Calculated properties

Formula	Symmetry	System	Theory	Volume [Å³/atom]	experimental value
rock salt CTi	-	-	r2SCAN	10.1	volume 10.13 Å³/atom (diffraction)
Sb3TiZr2	R-3m	-	r2SCAN+rVV10	23.8	-
PaIr3	Pm-3m	-	r2SCAN	16.8	volume 16.57 Å³/atom (diffraction)
B2Ir2K	I4/mmm	-	r2SCAN	18.2	-
CsCl-type TlY	Pm-3m	-	r2SCAN+rVV10	26.7	volume 26.39 Å³/atom (diffraction)
AlO4Re	C2/m	-	r2SCAN	9.7	-
AlKO4Ti	P63	-	r2SCAN	16.4	-
PtCu3	Pm-3m	at 4.5 GPa	MEAM (force field)	12.4	-
Be5Pt	F-43m	-	r2SCAN	8.8	-
BiPd2Te3	P3m1	-	r2SCAN+rVV10	24.9	-
InSc2Tc	Fm-3m	-	LDA	18.0	-
Ni2Si2Zr	I4/mmm	-	LDA	13.1	volume 13.61 Å³/atom (diffraction)
rutile O2Ru	-	+1% (001) biaxial strain	PBEsol	10.4	unstrained O2Ru (P42/mnm): volume 10.46 Å³/atom (diffraction)
ThCr2Si2-type As2BaRu2	-	-	r2SCAN	21.5	-
Ba2CuInLaO7	I4mm	-	r2SCAN	14.5	-
BeLa2Si3	P-6m2	-	r2SCAN	20.9	-
Cl4MnRb	P21/c	-	r2SCAN+U	28.8	-
BaO9Si3Ti	P63	-	r2SCAN+rVV10	14.0	BaO9Si3Ti (P-6c2): volume 13.31 Å³/atom (diffraction)
AgNi2Si	Fm-3m	-	PET-OMat-S (machine-learned potential)	12.6	-
FFr	Pm-3m	-	r2SCAN+U	26.5	-
wurtzite-stannite CdCu2GeS4	-	-	r2SCAN	19.8	volume 19.85 Å³/atom (diffraction)
La3YFe4O12	Pm	-	r2SCAN+U	12.0	-
KS2Ti	P63/mmc	-	r2SCAN	20.9	-
BN	F-43m	-	LDA	5.7	volume 5.91 Å³/atom (diffraction)